Simulation summary

## Hf2ZrTiS8 [I-42m]
DFT (PBEsol) results
softest optical mode frequency at q = 0 (negative if unstable): -53.96 1/cm

## BAs, doped with 10^19.7 cm⁻³ Be, grown at 725 °C with anion share 0.6
r2SCAN results
remark: in holes, at the solubility limit
doping limit in cm⁻³ (log10): 19.08

## rock-salt zirconium nitride, 16 GPa
DFT (PBEsol) results
lattice parameter along the a axis: 4.473 Å
crystallographic density D_x: 7.812 g/cm3
average nearest-neighbor distance: 2.236 Å
minimum distance from N to its nearest neighbors: 2.236 Å
longest N bond length in the first coordination shell: 2.236 Å
volume change: -5.167 %
lab value: ZrN (cubic, Fm-3m) at ambient pressure: density = 7.09 g/cm³ (298 K); ZrN (fcc, Fm-3m) at ambient pressure: a = 4.577 Å

## NiAs-type titanium monoantimonide [P6_3/mmc], u: 6.0, double counting: fixed, kelvin: 600
PBEsol+DMFT at 600 K with U = 6 eV and a fixed double counting results
share of the density of states projected onto magnetic ions at the poorer gap edge in dynamical mean-field theory (0 if there is no gap or a wide band sets it): 0.0 %

## Zr6Au2O [P21/c]
DFT (r2SCAN) results
mean atomic volume: 19.5 Å³/atom

## HfTiO2S2 [Cmmm], at 4 GPa
DFT (PBE) results
mean atomic volume: 15.2 Å³/atom

## orthorhombic perovskite sodium tantalate [Pnma]
DFT (PBE) results
mean atomic volume: 12.1 Å³/atom
lab value: volume = 12.54 Å³/atom (diffraction)

## SrMg7P [I4mm], wavelength: 532, thickness: 10
PBEsol, from the optical spectrum results
ω_p,intra: 4.37 eV

## NaCl-type sodium iodide
DFT (PBE) results
m_h* (harmonic average over directions): 0.814 m_e
G_VRH: 8.33 GPa
VRH-averaged elastic modulus E: 21.11 GPa
C11: 29.58 GPa
C12: 7.92 GPa
lab value: shear modulus = 8.4 GPa, Young's modulus = 21.85 GPa (NaCl structure, polycrystal, 298 K, Voigt-Reuss-Hill average of single-crystal constants, from single-crystal elastic constants), C11 = 30.1 GPa (at 300 K, on a single crystal), C12 = 9.12 GPa (300 K)

## ScGaN2 [P3m1], -1.5% biaxial strain in the (0001) plane
DFT (PBE) results
computed direct band gap: 2.305 eV

## Ca2Tb3GaSi2 [Cmcm]
DFT (r2SCAN) results
crystallographic density D_x: 5.41 g/cm3
total density of states (TDOS) at E_F: 0.204 per eV per atom

## KLiSe [P4/nmm], in the unit cell of KLiTe
DFT-LDA results
remark: without LO-TO splitting
highest phonon wavenumber at q = 0 (without LO–TO splitting): 333 1/cm

## rutile germania, -0.5% isotropic strain within the (001) plane
PBE0 results
computed direct band gap: 4.394 eV
lab value: unstrained GeO2 (rutile, P42/mnm): band gap = 4.68 eV (10 K, optical absorption)

## TaNCl [Pmmn]
r2SCAN+rVV10 results
computed E_g (freestanding monolayer): 0.00 eV

## beta-MnO2 [P42/mnm]
DFT (r2SCAN) results
magnetic moment: 0.00 μB per atom

## strontium zirconium selenide [Pnma]
r2SCAN+D3 results
mean atomic volume: 25.7 Å³/atom

## KSi2N3 [Cmc2_1]
an optimally tuned hybrid (PBE-based) results
offset of the lowest direct gap above the band gap, calculated with the optimally tuned hybrid: 0.43 eV
tuned fraction of short-range exact exchange: 27.5 %
spread of the WF selected for tuning: 1.51 Å²

## zinc oxide [F-43m]
HSE06@PBE results
computed direct band gap: 2.439 eV
lab value: band gap = 3.27 eV (zinc blende)

## BaSrPb [Pnma]
hybrid DFT (HSE06) results
computed E_g: 0.43 eV

## Mg2CdAs2 [P3m1]
r2SCAN+rVV10 results
enthalpy of formation: -0.55 eV/atom

## NaBa2N [P6_3/mmc]
DFT (r2SCAN) results
mean atomic volume: 36.6 Å³/atom

## ordered Na0.5Li0.5MgN [P2_1/m]
DFT (r2SCAN) results
mean atomic volume: 12.8 Å³/atom

## CsAuTe [Pmma]
G0W0 with spin-orbit coupling results
computed E_g: 2.25 eV

## LaCd2Ge2 [P-3m1]
DFT (r2SCAN) results
C33: 96.03 GPa
C44: 17.72 GPa
polarization-averaged intraband plasma energy: 4.584 eV
intraband plasma frequency ω_p (E ∥ ab): 4.540 eV
c-axis unscreened plasma energy: 4.669 eV
⟨ρλ⟩ (orientational average): 16.12 10⁻¹⁶ Ω m²

## Cs3P7 [R32]
r2SCAN+rVV10 results
magnetic moment: 0.00 μB per atom

## calcite-type gallium borate [R-3c], +2.4% isotropic strain within the (0001) plane
DFT (r2SCAN) results
conduction-band effective mass: 0.52 m_e

## cesium lead fluoride [P4mm]
r2SCAN+rVV10 results
magnetic moment: 0.00 μB per atom

## perovskite calcium stannate
DFT (r2SCAN) results
computed smallest valence-to-conduction band separation at the same k-point: 3.37 eV

## Mg4SnSi [P4/mmm]
DFT-LDA results
mean atomic volume: 22.9 Å³/atom

## layered alpha-lithium aluminum oxide
DFT (r2SCAN) results
crystallographic density D_x: 3.41 g/cm3
lab value: density = 3.4 g/cm³ (α, theoretical density)

## Sr2Rh5B4 [Fmmm]
DFT (r2SCAN) results
spread of SC gap Δ(k) over the FS, r2SCAN: 100 %
coherence length ξ of the defect-free superconductor calculated with the r2SCAN functional: 46 nm
clean-limit London penetration depth (r2SCAN): 76 nm
λ⟨ω²⟩ (r2SCAN): 990 meV²
r2SCAN logarithmically averaged phonon energy ħω_log: 28.6 meV

## Ge2SiC3 [Cm], antimony-for-germanium substitution (Sb_{Ge}) (3-fold site), on 1 of 12 sublattice sites
SCAN results
remark: doubtful: it includes the strain energy of another functional's geometry
ΔE_sub: 2.38 eV